First-principles data

BaGd<sub>2</sub>NiO<sub>5</sub> (Immm) was studied in r²SCAN+U and HSE06, where its strongest infrared line equals 302 cm-1, its strongest infrared line's intensity equals 1643 km/mol, its total infrared intensity equals 6659 km/mol and its highest polar longitudinal frequency equals 769 cm-1. MgIrSb (F-43m) was studied in r²SCAN, where its root-mean-square Fermi velocity equals 7.64 10⁵ m/s, its plasma frequency along a equals 6.56 eV, its plasma frequency along b equals 6.56 eV and its plasma frequency along c equals 6.56 eV. Within r²SCAN, Cu<sub>9</sub>ZnGa<sub>2</sub> (P4/mmm) is found to have a formation energy of -0.09 eV per atom. A Ba<sub>K</sub> center in KCuS (P6<sub>3</sub>/mmc) (site fraction 1/8) was studied in LDA (remark: doubtful), where its net spin moment of the cell equals 0.000 μB and its largest spin moment on one atom equals 0.000 μB. Within rVV10, CsHoZnTe<sub>3</sub> (Cmcm) is found to have a lattice constant a of 4.440 Å, a lattice constant b of 16.708 Å and a lattice constant c of 11.732 Å. Experiment gives it a = 4.376, b = 16.721, c = 11.582 Å (153 K, diffraction, on the paper's own axes). Within r²SCAN+rVV10, the orthorhombic Cu<sub>2</sub>GeTe<sub>3</sub>(010)/rhombohedral Al<sub>4</sub>C<sub>3</sub>(0001) interface (remark: this method failed a lab check: work of separation) is found to have a work of separation of 0.52 J/m². TiMnGe (P-62m) was studied in r²SCAN, where its field gradient Vzz (Ti) equals -1.38 ×10²¹ V/m², its field gradient's asymmetry (Ti) equals 0.96, its quadrupole coupling size (Ti) equals 8.25 MHz, its highest NQR line (Ti) equals 1.59 MHz, its field gradient Vzz (Mn) equals 1.22 ×10²¹ V/m² and its field gradient's asymmetry (Mn) equals 0.33. Eu1 O6 Sn1 Te1 (P312, #149) was studied in r²SCAN, where its mean Bader basin volume (Eu) equals 18.6 Å³, its mean Bader basin volume (Sn) equals 10.3 Å³, its mean Bader basin volume (Te) equals 9.1 Å³ and its mean Bader basin volume (O) equals 15.3 Å³. Within r²SCAN, Eu1 O14 P5 (P2$_{1}$/c, #14) is found to have a site moments (Eu) of 5.94 μB. ScAuCo<sub>4</sub> (F-43m) was studied in r²SCAN, where its lowest optical phonon at the zone centre (negative if imaginary) equals 103.6 cm⁻¹. LaIr<sub>2</sub> (Fd-3m) was studied in PBEsol, where its density of states within about 0.2 eV of the Fermi level equals 0.578 states/eV per atom. Within WC, Hf5Mn4Cu (P4/mmm) (+2.4% uniaxial strain along [110]) is found to have a calculated band gap of 0.00 eV. COTe (R3m) was studied in r²SCAN+D3(BJ), where its volume equals 27.5 Å³ per atom. C12H6N18ORb2 (C2/c) was studied in r²SCAN+rVV10 shifted to the HSE06 gap, where its onset of direct absorption at 1 per μm equals 4.68 eV, its calculated onset above band gap equals 0.00 eV, its onset of direct absorption at 10 per μm equals 4.69 eV, its direct absorption at 589 nm equals 0.00 per μm and its efficiency of an ideal solar cell 0.5 μm thick by direct absorption equals 0.0 %. Within HSE06, C<sub>12</sub>H<sub>10</sub>Cl<sub>2</sub>HgN<sub>4</sub> (P-1) is found to have a calculated band gap of 4.25 eV. Ca3Pt3Cu (Cmcm) was studied in r²SCAN (remark: metallic, and in good metals electrons carry most of the heat), where its bulk over shear modulus equals 2.59, its longitudinal sound speed equals 3.79 km/s, its transverse sound speed equals 1.91 km/s, its mean sound speed equals 2.14 km/s, its Debye temperature equals 230 K and its minimum lattice thermal conductivity equals 0.55 W/(m K). Sr<sub>2</sub>Pd<sub>3</sub>Au<sub>4</sub> (Fmmm) was studied in r²SCAN, where its calculated band gap equals 0.00 eV. Within HSE06, BP (P42/mnm) is found to have a calculated least direct gap of 2.04 eV. In the lab, BP (F-43m) shows a smallest direct gap of 4.25 eV (film, photo- and electroreflectance). InTi<sub>2</sub>S<sub>4</sub> (Fd-3m) was studied in r²SCAN, where its volume equals 20.6 Å³ per atom. SrMg<sub>2</sub>In (Cmcm) was studied in r²SCAN, where its field gradient Vzz (In) equals 6.05 ×10²¹ V/m², its field gradient's asymmetry (In) equals 0.54, its quadrupole coupling size (In) equals 113 MHz and its highest NQR line (In) equals 18.4 MHz. Within r²SCAN+rVV10 with HSE06 band edges, a Br<sub>S</sub> center in Ga<sub>2</sub>TeS<sub>4</sub> (I4/m) (defect formation energy minimized over growth conditions) (remark: further charges may be stable) is found to have a formation energy with Fermi level at valence band top (charge +1) of 0.45 eV, a formation energy with Fermi level at valence band top (charge 0) of 1.99 eV and a formation energy with Fermi level at valence band top (charge -1) of 3.54 eV. The (101) surface of ThGeSe (I4/mmm) (ending in half a plane of Ge over Se) was studied in r²SCAN, where its work function equals 4.36 eV. CaSc<sub>2</sub>O<sub>4</sub> (Cmcm) was studied in r²SCAN, where its isochoric specific heat at 298 K equals 0.702 J/(g K). Within r²SCAN+rVV10, MgCdTe2 (I-42d) is found to have a volume of 34.0 Å³ per atom.